| Formula | Space group | Method | Remark | ΔE_f [eV per atom] | experiment |
|---|---|---|---|---|---|
| tetragonal Sc₂TaTi₃Fe₆ | I4mm, #107 | r2SCAN+rVV10 | - | -0.12 | - |
| tetragonal VFe₂Rh | I4/mmm, #139 | BEEF-vdW | doubtful | -0.11 | - |
| rhombohedral ordered Ge₃.₅Si₁.₅C₂ | R3m, #160 | r²SCAN | - | 0.51 | - |
| hexagonal Al₅C₃N | P6₃mc, #186 | PET-MAD-S 1.6 (machine-learned potential) | - | -0.50 | - |
| tetragonal ordered NiIn₀.₂₅Al₀.₇₅ | P4/mmm, #123 | r²SCAN | - | -0.53 | - |
| NaBaBi | P-62m | r²SCAN | - | -0.98 | - |
| orthorhombic Ru₂NiPtO₈ | Immm, #71 | GGA-PBEsol | - | -0.91 | - |
| monoclinic ordered K₀.₅Li₀.₅O | C2/m, #12 | r²SCAN | - | -1.37 | - |
| Sc8CoZn2 | C2/m | r²SCAN | - | -0.19 | - |
| Ca2CoPt4Ge3 | P-4m2 | r²SCAN | - | -0.74 | - |
| rhombohedral CaMgSn₂O₆ | R3, #146 | r²SCAN | - | -2.38 | - |
| orthorhombic IrBi₂ | Pnnm, #58 | r2SCAN+rVV10 | - | -0.03 | - |
| orthorhombic SrY₈ | Fmmm, #69 | r²SCAN | - | 0.12 | - |
| Ta4InC3 | P63/mmc | r²SCAN | - | -0.64 | - |
| trigonal Sn₂Sb₂Te₄S | P-3m1, #164 | r2SCAN+rVV10 | - | -0.22 | - |
| monoclinic Fe₂B (iron hemiboride) | C2/m, #12 | r²SCAN | - | -0.20 | Fe2B (I4/mcm): formation enthalpy -66.89 kJ/mol (powder, 298 K) |
| Mg6BeSe3Te4 | R3m | r²SCAN | - | -1.11 | - |
| cubic Rb₂AgRhF₆ | Fm-3m, #225 | rev-vdW-DF2 | - | -2.08 | - |
| C4H20Al4Cl2P2O6 | P-1 | LDA | doubtful: it includes the strain energy of another functional's geometry | -0.90 | - |
| tetragonal SrSc₄In₅ | P4/mmm, #123 | r²SCAN | - | -0.50 | - |
| trigonal InSnGaF₆ | P3, #143 | LDA | - | -2.53 | - |
| Au2Al2Se3S | P1 | GGA-PBEsol | - | -0.54 | - |
| tetragonal MgLaNO | P4/mmm, #123 | GGA-PBEsol | - | -1.83 | - |
| TlGaAl2As4 | Pmn21 | r2SCAN+rVV10 | - | -0.38 | - |
| tetragonal NbCo₂Ni | P4/mmm, #123 | r²SCAN | - | -0.10 | - |
| Sc2CoNi | P4/mmm | r²SCAN | - | -0.40 | - |
| orthorhombic Ca₂Au₄Zn₅ | Fmmm, #69 | r²SCAN | - | -0.49 | - |
| trigonal Ta₃Mo₂Os | P-3m1, #164 | r²SCAN | - | -0.38 | - |
| cubic TaCoSi | F-43m, #216 | LDA | - | -0.74 | - |
| Ga3Al3P2Sb4 | P3m1 | PET-MAD-S 1.6 (machine-learned potential) | - | -0.26 | - |
| rhombohedral La₂ON | R-3m, #166 | r²SCAN | - | -2.38 | - |
| orthorhombic Pd₄GaSn | Pnma, #62 | r²SCAN | - | -0.57 | - |